Computed values

According to HSE06 with spin–orbit coupling, electron transport in Ba$_{2}$WS$_{5}$ (barium tungsten sulfide) in I4mm has a Seebeck coefficient at 900 K and a carrier concentration of 1e+18 cm⁻³ of -641 uV/K, a Seebeck coefficient at 900 K and a carrier concentration of 1e+19 cm⁻³ of -453 uV/K, a Seebeck coefficient at 900 K and a carrier concentration of 1e+20 cm⁻³ of -260 uV/K and a Seebeck coefficient at 900 K and a carrier concentration of 1e+21 cm⁻³ of -99 uV/K.
At the hybrid DFT (HSE06) level, SrMgSbCl in P63mc shows a calculated band gap of 2.31 eV.
At the DFT (r2SCAN) level, Pd6Cu2Zn in C2/m shows a density of states at the Fermi level of 0.69 per eV per atom.
According to r²SCAN with spin–orbit coupling, K$_{2}$ZrWN$_{4}$ (potassium zirconium tungsten nitride) in I-4 has a VB spin splitting of 0.00 meV and a CB spin splitting of 0.00 meV.
At the DFT (r2SCAN) level, Ca$_{2}$GaRhO$_{6}$ (calcium gallium rhodium oxide) in P2$_{1}$/c shows an average partial charge on calcium by Bader partitioning of 1.60 e, an average partial charge on gallium by Bader partitioning of 2.02 e, an average partial charge on rhodium by Bader partitioning of 1.79 e and an average partial charge on oxygen by Bader partitioning of -1.17 e.
According to MS1, BeCd$_{2}$O$_{3}$ (beryllium cadmium oxide) in Imm2 (-0.8% isotropic strain within the (001) plane) has a strain energy of 0.631 meV/atom and a half-trace of the in-plane stress tensor (compression negative) of -0.909 GPa.
At the r²SCAN with HSE06 band edges level, a $\mathrm{Li_{Sr}}$ center in Li$_{4}$SrP$_{2}$ (lithium strontium phosphide) in R-3m (at the allowed chemical potentials that minimize its formation energy) shows a defect formation energy at the valence band maximum (q = 0) of 1.55 eV and a defect formation energy at the valence band maximum (q = -1) of 1.59 eV.
At the DFT (r2SCAN) level, BaMgIr intermetallic in P4/nmm shows a R(450 nm) of 50 %, a R(550 nm) of 52 %, a R(633 nm) of 50 % and a R(650 nm) of 49 %.
According to r²SCAN with HSE06 band edges, LaIr$_{5}$ on CdZnTe$_{2}$(110) (remark: this method failed its lab check) has a Schottky barrier height for electrons of 0.26 eV and a Schottky barrier height for holes of 1.22 eV.
According to DFT (r2SCAN), Ba$_{2}$Au$_{3}$Zn$_{4}$Ga intermetallic in P-4m2 has an ε$_{1}$ at 633 nm of -12 and an optical dielectric constant (imaginary part, 633 nm) of 18.
According to DFT (r2SCAN), Ca$_{2}$Pt$_{4}$Ga$_{3}$As (calcium platinum gallium arsenide) in P-4m2 has an abs(C$_{Q}$) for As of 38.0 MHz and a highest ν$_{NQR}$(As) of 19.0 MHz.
According to WC, Au4Ag in I4/m has a N(E) within ~0.2 eV of E$_{F}$ of 0.277 states/eV per atom.
According to r²SCAN+U, double perovskite Sm$_{2}$NiMnO$_{6}$ has a bulk modulus K of 186 GPa.
At the hybrid DFT (HSE06) level, Te vacancy in Ge2TeSe in Pm (remark: further charges may be stable) shows a (2+/1+) double donor level above the valence band of 0.20 eV, a (2+/1+) double donor level below the conduction band of 0.00 eV, a (1+/0) donor level above the valence band of 0.20 eV and a (1+/0) donor level below the conduction band of 0.00 eV.
At the DFT (r2SCAN) level, Al$_{2}$SiO$_{5}$ in Cmcm shows a magnetic moment per atom of 0.00 μB per atom.
According to Boltzmann equation in r²SCAN+rVV10, Mo2TcSe4 in P-1 (remark: without scattering by electrons; metallic, and in good metals electrons carry most of the heat; the lattice part leaves out scattering by electrons, so may be too high) has a κ$_{L}$,max/κ$_{L}$,min at 300 K (r2SCAN, BTE) of 1.21, a r2SCAN BTE phonon thermal conductivity κ$_{ph}$ in the direction of poorest heat conduction at 300 K of 6.37 W m⁻¹ K⁻¹ and a mean phonon thermal conductivity κ$_{ph}$ at 300 K calculated using r2SCAN with van der Waals corrections of 7.01 W m⁻¹ K⁻¹.
At the hybrid DFT (HSE06) level, TiO$_{2}$ (titanium oxide) in P2/m shows a calculated minimum direct energy gap of 3.96 eV. Experimentally, TiO2 (anatase, I41/amd) has a smallest direct gap of 3.98 eV (experiment quoted from earlier work).
At the rSCAN level, hexagonal Pd$_{2}$Ge shows an E$_{f}$ of -0.53 eV atom⁻¹.
According to hybrid DFT (HSE06), Cu$_{2}$In$_{3}$ intermetallic in P-3m1 (lattice parameters set to Ni$_{2}$In$_{3}$ values) has a N(E) within ~0.2 eV of E$_{F}$ of 0.299 states/eV per atom.
At the DFT (r2SCAN) level, Na$_{2}$Yb(CO$_{3}$)$_{2}$F in C2/c shows an E_above_hull of 14 meV/atom, an atomisation energy per atom of 5.40 eV atom⁻¹, a volumetric mass density of 4.06 g/cc and an E$_{form}$ (SOC) of -2.296 eV atom⁻¹.
According to DFT (r2SCAN), BaPd$_{2}$In$_{2}$Ga intermetallic in P4/mmm (remark: metallic, and in good metals electrons carry most of the heat) has a K/G of 2.30, a longitudinal acoustic velocity of 3.61 km s⁻¹, a v$_{t}$ of 1.90 km s⁻¹, an average sound velocity of 2.12 km s⁻¹, a Debye characteristic temperature of 218 K and a minimum lattice thermal conductivity of 0.49 W m⁻¹ K⁻¹.
At the DFT (r2SCAN) level, SrPt$_{2}$GaSi (strontium platinum gallium silicide) in P4/nmm shows an ε$_{2}$^inter(3 eV) of 6.6 and an ε$_{2}$^inter(5 eV) of 4.8.
At the r²SCAN+U level, ordered K$_{1.5}$Na$_{0.5}$NpO$_{3}$ in C2/c shows an E_above_hull of 0.0 meV/atom and a volumetric mass density of 5.90 g/cc.
According to DFT (r2SCAN), CaNi$_{4}$Ga intermetallic in Cmmm has a single-crystal elastic constant C11 of 208 GPa, a single-crystal elastic constant C12 of 78.1 GPa, a single-crystal elastic constant C13 of 101 GPa, a single-crystal elastic constant C22 of 216 GPa, a single-crystal elastic constant C23 of 88.1 GPa and a single-crystal elastic constant C33 of 269 GPa.